Calculated properties

1. IrYBa3O6 (R-3c): DFT (r2SCAN) bulk modulus B 111 GPa
2. Zr2InScC4 (Cmmm): MACE-MPA-0 (machine-learned potential) bulk modulus B 156 GPa
3. CuTiON (R3m): DFT (r2SCAN) bulk modulus B 189 GPa
4. cubic germanium telluride: r2SCAN+rVV10 bulk modulus B 54 GPa; vs observed: GeTe (rhombohedral, R3m): bulk modulus 38.7 GPa (ceramic, 300 K, derived from ultrasonic sound velocities)
5. ZnNi3CaC (P6/mmm): DFT (r2SCAN) bulk modulus B 137 GPa
6. silver iodide (F-43m): r2SCAN+rVV10 bulk modulus B 32 GPa; vs observed: bulk modulus 24.3 GPa (zincblende)
7. Er2Ni12Ge7 (P-6): DFT (r2SCAN) bulk modulus B 163 GPa
8. rocksalt ytterbium arsenide: DFT-LDA bulk modulus B 71 GPa; vs observed: bulk modulus 85 GPa (295 K, synchrotron powder X-ray diffraction under pressure)